{"compound": "rock-salt CeAs", "observed": "ordered moment 0.85 μB (for Ce, at a low temperature)", "method": "r²SCAN+rVV10", "Ce atomic magnetic moment μ(Ce) [μ_B]": 0.91}